Formula	Symmetry	Case	observed	Theory	Remark	Result
wurtzite cadmium oxide	-	+1% uniaxial deformation along [1-100]	unstrained CdO (Fm-3m): smallest direct gap = 2.28 eV (100 K, thermoreflectance)	PBE0	-	computed smallest direct gap 1.756 eV
rhombohedral Al₂B₂P₃Sb	R3m	-	-	v2-sregTM	-	computed smallest direct gap 0.814 eV
rock salt zinc oxide	Fm-3m	-	ZnO (P63mc): band gap = 3.2 eV (300 K)	r2SCAN50	-	computed smallest direct gap 7.859 eV
monoclinic lanthanum gold sulfide (LaAuS₂)	C2/m	(010) surface plane, 6.9 Å slab	-	PBEsol+D3(BJ)	-	computed smallest direct gap 1.374 eV
trigonal GeP₂O₆F₂	P-3	at the lattice parameters of SnP₂O₆F₂	-	HSE06+D3(BJ)	-	computed smallest direct gap 6.938 eV
trigonal silver aluminium selenide	P3m1	-	AgAlSe2 (I-42d): band gap = 2.5 eV	PBEsol	-	computed smallest direct gap 1.010 eV
monoclinic C₃H₉ClSi	P2₁/m	(100)-plane biaxial strain: +3%, cell clamped out of plane	-	HSE06+D3	-	computed smallest direct gap 7.134 eV; E_strained − E_unstrained 0.393 meV per atom; ⟨σ∥⟩ (tension positive) 0.435 GPa
tetragonal hafnium thorium iodide (HfThI₈)	I-4m2	-	-	HSE06	-	computed smallest direct gap 2.426 eV
tetragonal scandium gallium nitride (Sc₂GaN₃)	I4/mmm	biaxial ε∥ = -1%, (001) plane	-	HSE06	-	computed smallest direct gap 1.556 eV; E_strained − E_unstrained 2.834 meV per atom; ⟨σ∥⟩ (tension positive) -4.137 GPa
monoclinic calcium magnesium selenide (CaMg₃Se₄)	Cm	under 3 GPa	-	PBEsol	-	computed smallest direct gap 1.857 eV
trigonal ordered ZnS₀.₂₅Se₀.₇₅	P3m1	biaxial ε∥ = -0.5%, (0001) plane	-	GW (G₀W₀@HSE06)	-	computed smallest direct gap 3.050 eV
ZrS2	-	sheet, on the lattice of SnS2	-	MS2	-	computed smallest direct gap 2.040 eV
monoclinic CdTiSi₂O₇	C2	at the lattice parameters of CdZrSi₂O₇	-	HSE06	-	computed smallest direct gap 4.261 eV; median energy of optical transitions 9.508 eV
rhombohedral HgBe₃S₃Se	R3m	-	-	DD-r2SCANH	-	computed smallest direct gap 2.631 eV
Pb4ZnTe5	C2/m	-	-	HSE06	-	computed smallest direct gap 1.120 eV
rhombohedral B₄N₂PAs	R3m	uniaxial ε_[11-20] = +2.4%, ε⊥ = 0	-	mBEEF	-	computed smallest direct gap 0.739 eV
orthorhombic ordered Mg₀.₅Cd₀.₅GeO₂	Pmm2	-	-	LDA	doubtful: the gap is so narrow that the bands may be crossed or inverted	computed smallest direct gap 0.364 eV
Zn4STe3	P3m1	-	-	HSE06	-	computed smallest direct gap 1.357 eV; hole effective mass mh* harmonically averaged over directions 0.297 m_0
tetragonal bismuth silver gallium sulfide (BiAg₂GaS₄)	I-4	-	-	MS-B86bl	-	computed smallest direct gap 1.900 eV
monoclinic barium scandium telluride (BaScTe₃)	C2/m	-	-	HSE06	-	computed smallest direct gap 1.765 eV; hole effective mass mh* harmonically averaged over directions 0.930 m_0
orthorhombic scandium titanium oxide (Sc₂TiO₅)	Cmcm	-	-	HSE03	-	computed smallest direct gap 4.830 eV
orthorhombic Rb₄I₃BrF₄	Amm2	+0.5% uniaxial deformation along [001]	-	WC	-	computed smallest direct gap 1.544 eV
monoclinic Lu₂C₃N₆	C2/m	-	-	WC	-	computed smallest direct gap 2.470 eV
rhombohedral CB₄Cl₆O	R3m	[11-20], [0001] shear strain component = +4.5%	-	TASK	-	computed smallest direct gap 5.250 eV
tetragonal tin dioxide	I-42d	-	SnO2 (P42/mnm): band gap = 3.5 eV (approximate)	GLLB-SC	-	computed smallest direct gap 5.248 eV
rhombohedral ordered Sc₀.₂₅In₀.₂₅Al₀.₅N	R3m	biaxial ε∥ = +1%, (0001) plane	-	HSE06	-	computed smallest direct gap 3.767 eV
tetragonal cadmium hafnium nitride (CdHfN₂)	I4₁/amd	-	-	HSEsol	-	computed smallest direct gap 2.696 eV; hole effective mass mh* harmonically averaged over directions 0.544 m_0
tetragonal barium molybdate	I4₁/amd	-	BaMoO4 (scheelite, I41/a): optical gap = 4.47 eV (powder, ball-milled 30 min at 850 rpm, crystallite size 27 nm, UV-Vis absorption)	r2SCAN+rVV10	-	computed smallest direct gap 4.330 eV
RbHgCO3F	P-6m2	on the lattice of RbCdCO3F	-	r2SCAN+D3(BJ)	-	computed smallest direct gap 0.896 eV
tetragonal ordered YSc₀.₅Al₀.₅N₂	I-4m2	-	-	BLYP	-	computed smallest direct gap 0.627 eV
rhombohedral ordered Mg₀.₇₅Zn₀.₂₅S₀.₅Se₀.₅	R3m	-	-	r2SCAN	-	computed smallest direct gap 2.665 eV
RbBe3ZnPAs2	Pmm2	-	-	r2SCAN	-	computed smallest direct gap 0.724 eV